Computed values

BaCaS2 (P63/mmc) by PET-MAD-S 1.6+D3(BJ) (machine-learned potential) -> mean κ_lat (T = 300 K) 4.802 W/(m K), phonon thermal conductivity κ_ph in the plane normal to c at 300 K 4.947 W/(m K), c-axis lattice thermal conductivity at 300 K 4.513 W/(m K), average lattice thermal conductivity of the isotopically pure crystal at 300 K 4.859 W/(m K)
zinc-blende boron phosphide (F-43m, no. 216) by r²SCAN -> mean κ_lat (T = 300 K) 471.9 W/(m K), average lattice thermal conductivity of the isotopically pure crystal at 300 K 524.9 W/(m K); vs lab value: thermal conductivity 350 W/(m K) (300 K)
beryllium telluride (F-43m, no. 216), +1% uniaxial strain along [001] by PBEsol -> mean κ_lat (T = 300 K) 84.14 W/(m K), phonon thermal conductivity κ_ph in the plane normal to c at 300 K 84.21 W/(m K), c-axis lattice thermal conductivity at 300 K 84.00 W/(m K), average lattice thermal conductivity of the isotopically pure crystal at 300 K 172.9 W/(m K)
hafnium oxide (Pbcn, no. 60) by r²SCAN (remark: doubtful: two programs disagree under PBEsol) -> mean κ_lat (T = 300 K) 12.86 W/(m K), average lattice thermal conductivity of the isotopically pure crystal at 300 K 12.91 W/(m K); vs lab value: HfO2 (monoclinic, P21/c): thermal conductivity 1.14 W/(m K)
Cd3 S2 Se1 (Pmn2₁, no. 31) by PET-OMAD-S (machine-learned potential) -> mean κ_lat (T = 300 K) 6.513 W/(m K), average lattice thermal conductivity of the isotopically pure crystal at 300 K 6.673 W/(m K)
C3 Cd1 Mg2 N6 (C2/m, no. 12) by PBEsol (remark: doubtful: two programs disagree under PBEsol) -> mean κ_lat (T = 300 K) 7.359 W/(m K), average lattice thermal conductivity of the isotopically pure crystal at 300 K 7.423 W/(m K)
2H-SiC (P63mc) by PET-MAD-S 1.6 (machine-learned potential) -> mean κ_lat (T = 300 K) 436.8 W/(m K), phonon thermal conductivity κ_ph in the plane normal to c at 300 K 455.1 W/(m K), c-axis lattice thermal conductivity at 300 K 400.2 W/(m K), average lattice thermal conductivity of the isotopically pure crystal at 300 K 480.8 W/(m K); vs lab value: SiC (4H, P63mc): thermal conductivity 345 W/(m K) (single crystal, along c, 300 K, semi-insulating); SiC (phase not stated): thermal conductivity 4.9 W/(cm K), or 490 W/(m K) (approximate); SiC (α, P63mc): thermal conductivity 490 W/(m K) (in the basal plane)
scandium indium gallium nitride (ScInGaN₃) (P3m1, no. 156), at 6 GPa by PET-MAD-S 1.6 (machine-learned potential) -> mean κ_lat (T = 300 K) 8.168 W/(m K), phonon thermal conductivity κ_ph in the plane normal to c at 300 K 8.301 W/(m K), c-axis lattice thermal conductivity at 300 K 7.903 W/(m K), average lattice thermal conductivity of the isotopically pure crystal at 300 K 8.190 W/(m K)